When amorphous Ge20As7Se73 is calculated with r2SCAN+D3 (remark: a learned potential made the glass), the formation energy is -0.108 eV atom⁻¹.
When La3In3AlGe2 (space group P-62m) is calculated with r2SCAN, the CIELAB lightness is 79, the CIELAB a* is -2, the b* is -4 and the C* value in CIELAB color space is 4.
When an Al-on-S antisite in Al2MgS4 (space group No. 166) is calculated with DD-RSH-CAM, the charge-state transition level (3+/+) referenced to the VBM is 2.04 eV, the charge-state transition level (3+/+) under the CBM is 1.71 eV, the charge-state transition level (-/3-) referenced to the VBM is 3.17 eV and the charge-state transition level (-/3-) under the CBM is 0.58 eV.
We ran r2SCAN on IrYP (space group No. 198) and found that its Fermi-level DOS including spin-orbit effects is 0.21 per eV per atom and its E_coh (SOC) is 5.96 eV atom⁻¹.
We ran r2SCAN on Ca2YAu2 (space group P4/mbm) and found that its Fermi-level DOS including spin-orbit effects is 0.58 per eV per atom.
When cubic HfO2 (110)/orthorhombic MgTi2O5 (001) is calculated with r2SCAN+rVV10, the W_sep is 2.54 J/m², the shortest interfacial contact distance is 1.99 Å and the interface dipole (ID) is 0.561 eV.
When 1T-PtS2 is calculated with r2SCAN+D3(BJ), the V/N is 18.5 Å³/atom. When PtS2 (P-3m1) is measured, the volume is 18.26 Å³/atom (diffraction).
When MoGa7Si8O28 (space group No. 1) is calculated with r2SCAN (remark: the magnetic order is undecided), the magnetic moment is 0.07 μB/atom.
We ran r2SCAN+rVV10 on Ag2GeTe2Se (space group No. 36) and found that its modulus of rigidity (G) is 12.8 GPa, its E-modulus is 35.3 GPa, its Poisson's ratio is 0.38, its crystal density is 5.98 g/cm3, its inverse volume compressibility is 48.1 GPa and its A^U is 0.30.
We ran LDA on C14H14Cl2ZnN2O (space group No. 2) (lattice parameters set to C14H14Cl2HgN2O values) (remark: doubtful) and found that its directional harmonic mean hole mass ⟨1/m_h*⟩⁻¹ is 2.342 m_0.
We ran r2SCAN+rVV10 with HSE06 band edges on a tetragonal NaMgAs (001)/trigonal HfS2 (0001) stack and found that its valence-band edge of NaMgAs above that of HfS2 is 1.44 eV and its conduction-band edge of NaMgAs above that of HfS2 is 1.35 eV.
When Zn2Pd2La3Si4 (space group No. 71) is calculated with r2SCAN, the ε″ (interband, 3 eV) is 8.9 and the ε″ (interband, 5 eV) is 8.2.